Computed values

* CuAlSeTe (space group Cc): DFT (PBEsol) (remark: doubtful) average high-frequency dielectric constant 9.431, orientationally averaged refractive index in the long-wavelength limit 3.071
* Te₇O₆F₃₀ (space group R3̄, #148): r2SCAN+rVV10 bulk modulus B 18 GPa
* molybdenum ditelluride (space group P6̄m2, #187): r2SCAN+rVV10 calculated energy gap 1.10 eV [lab value: MoTe2 (2H, P63/mmc): band gap = 0.88 eV (300 K, infrared measurement at ambient conditions)]
* Y2P4O13 (space group C2221): DFT (r2SCAN) (remark: signs depend on the cell's orientation) piezoelectric stress coefficient e14 0.00 C/m², piezoelectric stress coefficient e25 0.00 C/m², piezoelectric stress coefficient e36 0.00 C/m²
* PdNi2Ga (space group P4/mmm): PBEsol+DMFT largest persistent d-electron local moment in the paramagnet 0.268 Bohr magnetons, highest instantaneous on-site magnetic moment of the d electrons 1.020 Bohr magnetons, quasiparticle mass renormalisation 1.984
* SnPbSi (space group P3̄m1, #164): AM05 volume 31.6 Å^3/atom
* Li₃SmTb₂Te₆ (space group C2/m, #12): r2SCAN+rVV10 out-of-plane hole effective mass (⊥ ab) 0.26 mₑ, effective mass of holes in the b direction 1.3 mₑ, hole effective mass along the a axis 1.3 mₑ
* Ca₃Bi₂Te₆ (space group R3̄m, #166): r2SCAN+rVV10 magnetic moment 0.00 Bohr magnetons per atom
* La₂GeSe (space group C2/c, #15): r2SCAN+rVV10 volume 29.6 Å^3/atom
* Sr₂In₃Ge₂ (space group C2/m, #12): DFT (r2SCAN) Ge–Ge nearest-neighbor distance 2.50 Å, minimum indium–germanium bond distance d_min 2.96 Å, minimum strontium–germanium bond distance d_min 3.21 Å
* Sr₂ZrO₄ (space group Pbam, #55), Nb atom occupying a Zr lattice site: r2SCAN with HSE06 band edges free-to-bound emission linewidth at 300 K (hole capture in charge state 0) 0.72 eV
* Mg₂TiSiN₄ (space group Pmn2₁, #31): r2SCAN shifted to the HSE06 gap index of refraction for a-polarized light (589 nm) 2.29, refractive index for 589 nm light polarised parallel to the b-axis 2.22, refractive index n_c at 589 nm 2.33
* WC-type ZrTe(101̄0) with an orthorhombic SrRuO₃(010) overlayer: r2SCAN+rVV10 shortest interfacial contact distance 2.67 Å, ΔΦ (SrRuO₃ relative to ZrTe) 0.12 eV
* SrMnOSe (space group P2₁/m, #11): DFT (r2SCAN) energy separation to the next valence band of the same spin 0.00 eV
* Co₂HfSiGe (space group P4/mmm, #123), 2/2 superlattice: DFT (r2SCAN) E_f -0.53 eV/atom
* KAgC₂ (space group P4/mmm, #123): DFT (r2SCAN) bandgap (r2SCAN, SOC not included) 2.53 eV
* DyTlPo₂ (space group R3̄m, #166): r2SCAN+rVV10 (remark: 4f levels left out) convex hull distance ΔE_hull 0.0 meV atom⁻¹, density 9.07 g/cm3, formation enthalpy with spin-orbit coupling -0.857 eV/atom
* silver orthotellurate (space group R3̄, #148), hole transport: HSE06+SOC S (300 K, doping 1e+18 cm⁻³) 716 μV K⁻¹, S (300 K, doping 1e+19 cm⁻³) 518 μV K⁻¹, S (300 K, doping 1e+20 cm⁻³) 320 μV K⁻¹, S (300 K, doping 1e+21 cm⁻³) 130 μV K⁻¹
* potassium cobalt formate (space group C2/c, #15): r2SCAN+U E_f -1.22 eV/atom
* 6R-tantalum diselenide: optB88-vdW mean density of states in a window of roughly ±0.2 eV centred on E_F 0.630 states/eV per atom
* Zn₄Si₃GeN₈ (space group P1, #1), at 3 gigapascals: PBE0 calculated energy gap 5.41 eV
* KBiP2S6 (space group P21), holes: HSE06+SOC S (300 K, doping 1e+18 cm⁻³) 607 μV K⁻¹, S (300 K, doping 1e+19 cm⁻³) 410 μV K⁻¹, S (300 K, doping 1e+20 cm⁻³) 225 μV K⁻¹, S (300 K, doping 1e+21 cm⁻³) 78 μV K⁻¹
* BaCuRuO₅ (space group P1̄, #2): hybrid DFT (HSE06) calculated smallest direct gap 0.98 eV
* calcium metaniobate (space group Pbcn, #60), (010) facet, 2 O termination above 2 O and 2 O: DFT (r2SCAN) E_SS − E_V (filled surface states) 0.19 eV, mean in-plane tensile surface stress 0.8 N/m